Computed values

| Compound | Symmetry | System | Functional | Remark | Result | experiment |
|---|---|---|---|---|---|---|
| zinc-blende BeS | - | - | PBE+D4 | - | hole mass (harmonic mean over directions) 0.460 m_e | - |
| potassium sodium aluminum hydride KNa₂AlH₆ | R3 | - | r2SCAN | - | volume 12.2 Å³ per atom | - |
| barium copper oxide BaCuO₂ | Cmcm | - | r2SCAN | - | density 5.37 g/cm³; energy above competing phases 44 meV/atom; cohesive energy 4.72 eV/atom | - |
| CdP₂O₆ | P3̄1m | same cell size and shape as CdAs₂O₆ | HSE06 | - | calculated smallest direct gap 4.555 eV | - |
| ScTcB2 | Pnma | - | PBEsol | - | mean linear thermal expansion at 300 K in the full quasi-harmonic approximation by PBEsol 5.9 10⁻⁶/K | - |
| zirconium vanadium arsenide Zr₂VAs₂ | I4/mmm | - | r2SCAN+rVV10 | - | density 7.10 g/cm³; energy above competing phases 33 meV/atom; cohesive energy 5.71 eV/atom; states at Fermi level 0.47 per eV per atom | - |
| Ta-V-Mn compound TaVMn | Amm2 | double counting: fixed, kelvin: 600 | PBEsol+DMFT at 600 K with a fixed double counting | - | magnetic ions' share of the states at the poorer edge of the gap by DMFT, taken as 0 if there is no gap or a wide band sets it 0.0 %; mean lasting moment of the Mn atoms by DMFT 0.7 μB | - |
| rock-salt BaO | Fm-3m | - | PBEsol's harmonic phonons, and in part a learned potential's expansion of a structure that it relaxed and DFT didn't | - | zero-point shift of the gap -245 meV; shift of the gap at 300 K from the static crystal's -149 meV; change of the gap with temperature near 300 K 0.222 meV/K | - |
| thallium barium oxide Tl₂Ba₂O₅ | Pnma | - | r2SCAN, of the electrons alone, at long wavelengths | - | refractive index 2.340; birefringence 0.108 | - |
| AuCdSi₃As₅ | P1 | - | HSE06 | - | calculated least direct gap 0.76 eV | - |
| lithium niobium fluoride LiNbF₆ | Fm3̄m | - | r2SCAN | without LO-TO splitting | highest zone-center phonon 697 cm⁻¹ | - |
| cubic SrF₂ | Fm3̄m | -0.8% (001) biaxial strain | PBE+D3(BJ) | - | energy relative to the unstrained cell 0.959 meV/atom; mean in-plane stress, positive in tension -1.070 GPa | - |
| Mg2Ge2N3Cl3 | R3 | - | HSE06@PBE | - | calculated smallest direct gap 2.962 eV | - |
| lithium thallium yttrium chloride LiTl₂YCl₆ | Fm3̄m | - | r2SCAN | - | volume 27.0 Å³ per atom | - |
| cubic KTaO₃ | - | - | PET-MAD-S 1.6 (machine-learned potential) | - | volume 12.7 Å³ per atom | volume 12.69 Å³/atom (298 K, diffraction) |
| lanthanum boride LaB₆ | Pm3̄m | - | TPSS | - | density of states within about 0.2 eV of the Fermi level 0.130 states/eV per atom | - |
| Sr4FeO5 | Immm | - | r2SCAN+rVV10 | - | magnetic moment 0.00 μB per atom | - |
| BaPdS2 | Cmcm | - | r2SCAN+rVV10 | - | shear modulus 22.2 GPa; Young's modulus 57.9 GPa | - |
| AlB2-type YB2 | P6/mmm | - | PBEsol | - | volume 11.8 Å³ per atom | volume 11.98 Å³/atom (diffraction) |
| cesium chloride CsCl | P6₃/mmc | - | PBE | - | volume 54.0 Å³ per atom | CsCl (Pm-3m): volume 34.84 Å³/atom (diffraction) |
| lithium bismuth indium sulfide Li₂BiInS₄ | Imma | - | r2SCAN | - | magnetic moment 0.00 μB per atom | - |
| sodium gold antimonide NaAuSb | P6₃/mmc | - | r2SCAN | - | magnetic moment 0.15 μB per atom | - |
| Be2PtSe3 | P-4m2 | - | HSE06 | - | calculated band gap 2.08 eV | - |
| Li₂PbSiO₄ | I4̄2m | - | r2SCAN, averaged at 300 K | - | mean hole mass 1.03 mₑ | - |
| BiSbTe₃ | R3m | ultrathin sheet, 3-layer | PBE+D3(BJ) | doubtful | surface electron affinity 4.33 eV | - |
| thallium chloride TlCl | Fm3̄m | - | WC | - | volume 31.7 Å³ per atom | TlCl (Pm-3m): volume 29.68 Å³/atom (diffraction) |
| Sr₂NBr | R3̄m | - | HSE06 | - | calculated band gap 2.91 eV | - |
| B2 PdIn | - | - | PET-OMAD-S (machine-learned potential) | - | bulk modulus 126 GPa | - |
| sodium silver palladium bromide NaAgPdBr₆ | R3 | - | r2SCAN+rVV10 | - | volume 26.9 Å³ per atom | - |
| Li-U-Co-Ir compound LiUCoIr₅ | P4/mmm | - | PBE | - | largest atomic moment 1.50 μB; magnetisation 0.00 T; size of the spin polarisation at Fermi level 0.0 %; lead of parallel spins over the best other order -8 meV per magnetic atom | - |
| SnNbO3 | P-1 | - | r2SCAN+rVV10 | - | magnetic moment 0.00 μB per atom | - |
| scandium telluride ScTe | P6₃/mmc | wavelength: 800, thickness: 10 | r2SCAN | - | least plasma energy over polarisations 1.72 eV; width of the clear window above the lowest plasmon 0.00 eV; reflectance at 800 nm 63 %; plasmonic quality −ε1/ε2 at 800 nm 0.89; lightness L* 54; redness a* 20 | - |